Computed values

| Formula | Space group | Case | Method | Remark | Computed band gap [eV] | lab value |
|---|---|---|---|---|---|---|
| Sr2ThLi2Se5 | C2/m | with the lattice vectors of Sr2ThLi2S5 | PBEsol | - | 0.60 | - |
| RbSiAsTe | P6_3mc | - | r2SCAN | - | 1.97 | - |
| BaTiRuO6 | P-31m | - | OFR2 | - | 0.00 | - |
| Pd7Fe | Fm-3m | - | TM | - | 0.00 | - |
| Ba3ScSb3 | P2_1/c | - | HSE06 | - | 1.60 | - |
| Li3TaO4 | I-42m | - | PBEsol | - | 5.21 | Li3TaO4 (alloy, Fm-3m): band gap = 4.65 eV |
| C14H8Br2O2 | P2_12_12 | - | HSE06 | - | 3.52 | - |
| Mg2Cu3Ge | P6_3/mmc | - | r2SCAN | - | 0.00 | - |
| Ba3HfZr2O9 | P-3m1 | under +2.25% shear between [0001] and [11-20] | evGW0@r²SCAN | - | 5.00 | - |
| GaAlB2P4 | Cm | - | TPSSh | - | 1.26 | - |
| Ag3BS4 | Pmn2_1 | - | HSE06 | - | 0.00 | - |
| ScI3 | R-3 | - | HSE06 | - | 3.04 | - |
| CsAlAsH | P3m1 | +1.6% biaxial strain in the (0001) plane | evGW@r²SCAN | - | 3.36 | - |
| HfPtS2Se2 | Cm | - | HSE03 | doubtful: the cells may differ in a second way, such as a distortion that only some of them made, so their differences needn't come from the stated change | 0.97 | - |
| ordered Sn0.75Ge0.25O2 | P-4m2 | -1% isotropic strain within the (110) plane | GW (G0W0@r²SCAN) | - | 3.20 | - |
| Ca6Bi3As | P2_1/c | - | HSE06 | - | 1.02 | - |